compound  symmetry  case  functional  remark  result  observed
MnIrGa  P3m1  -  DFT-PBE  -  largest atomic moment 3.21 μB; magnetisation 0.00 T; size of the spin polarisation at Fermi level 0.0 %; lead of parallel spins over the best other order -113 meV per magnetic atom  -
rhombohedral MnIrF6  R-3  -  DFT-r2SCAN  -  density 6.01 g/cm³; states at Fermi level 0.47 per eV per atom  -
nickeline (nickel monoarsenide)  P63/mmc  biaxially strained by +1% in the (0001) plane  DFT-PBEsol  -  strain normal to the (0001) plane -0.903 %  -
tetragonal Sr3CaTiO6  I4mm  -  DFT-r2SCAN  -  density 4.59 g/cm³; cohesive energy 5.85 eV/atom  -
CdSnCl4  -  sheet  HSE06@PBE  -  computed band gap 3.94 eV  -
monoclinic BiSbO2I2  Cm  -  r2SCAN with spin-orbit coupling  -  share of the conduction edge's spins on one axis in r2SCAN 53 %; spin splitting at the conduction edge in r2SCAN 34 meV; spin splitting at the valence edge in r2SCAN 139 meV; linear coefficient of the conduction edge's spin splitting in r2SCAN 0.73 eV Å; valley splitting of the valence edge in r2SCAN 139 meV  -
cubic SrGe3  Pm-3m  -  DFT-PBEsol  -  net magnetic moment 0.00 μB/atom  -
trigonal Hf2Ni2Sn  P-3m1  -  DFT-r2SCAN  -  formation energy -0.40 eV/atom  -
demicheleite-(Cl) (bismuth sulfide chloride)  -  -  optB86b-vdW  -  volume 25.7 Å³/atom  volume 25.33 Å³/atom (diffraction)
Cs2Cu3InS4  C222  -  DFT-r2SCAN  -  formation energy -0.78 eV/atom  -
triclinic Tl3SbS4  P-1  -  r2SCAN+rVV10  -  computed band gap 1.55 eV  -
Nb3N5  Cmcm  -  DFT-r2SCAN  -  net magnetic moment 0.00 μB/atom  -
tetragonal Ba2Mn2SbPF2  P4mm  -  DFT-r2SCAN  -  volume 22.7 Å³/atom  -
Sc2RhSi2  Immm  -  DFT-r2SCAN  -  volume 16.8 Å³/atom  -
tetragonal LiBGeO4  I-4  biaxially strained by +1.6% in the (001) plane  DFT-PBEsol  -  energy relative to the unstrained cell 1.784 meV/atom; mean in-plane stress, positive in tension 2.094 GPa  -
tetragonal Rb2AgFeCl6  I4/m  -  r2SCAN+U+rVV10  -  density 3.56 g/cm³; energy above competing phases -23 meV/atom  -
rhombohedral Ca2La2N3I  R-3m  -  DD-r2SCANH with spin-orbit coupling  -  excess of the least direct gap over the band gap by DD-r2SCANH 0.00 eV  -
InAl3As4  R3m  -  B3LYP  -  computed band gap 2.11 eV  -
zincblende boron monoarsenide  -  biaxially strained by +1.2% in the (110) plane  DFT-PBEsol  -  bulk modulus 129 GPa  unstrained BAs (zinc blende, F-43m): bulk modulus 148 GPa
hexagonal SrAlSi  P63/mmc  -  r2SCAN, with faces that a learned potential relaxed and DFT didn't  -  formation energy of a 5 nm particle, from slabs that a learned potential relaxed and DFT didn't -0.290 eV per atom  -
rhombohedral barium titanium oxide  -  gap: G0W0, wavelength: 589, thickness: 500  r2SCAN+rVV10 with independent particles and G0W0's gap, where absorption reaches 1 per μm  by direct transitions alone, 0.36 eV above the indirect gap  photon energy at which absorption reaches 1 per μm 4.44 eV  -
rhombohedral Li3B2  R-3m  -  r2SCAN+rVV10  -  volume 13.3 Å³/atom  -
GaSe  -  sheet, two layers, turned 180°, Se over Se  PET-OMat-S+D3(BJ) (machine-learned potential)  -  binding energy of the two layers 0.187 J/m²  -
Li2CaSiTe4  I-42m  -  DFT-r2SCAN  -  net magnetic moment 0.00 μB/atom  -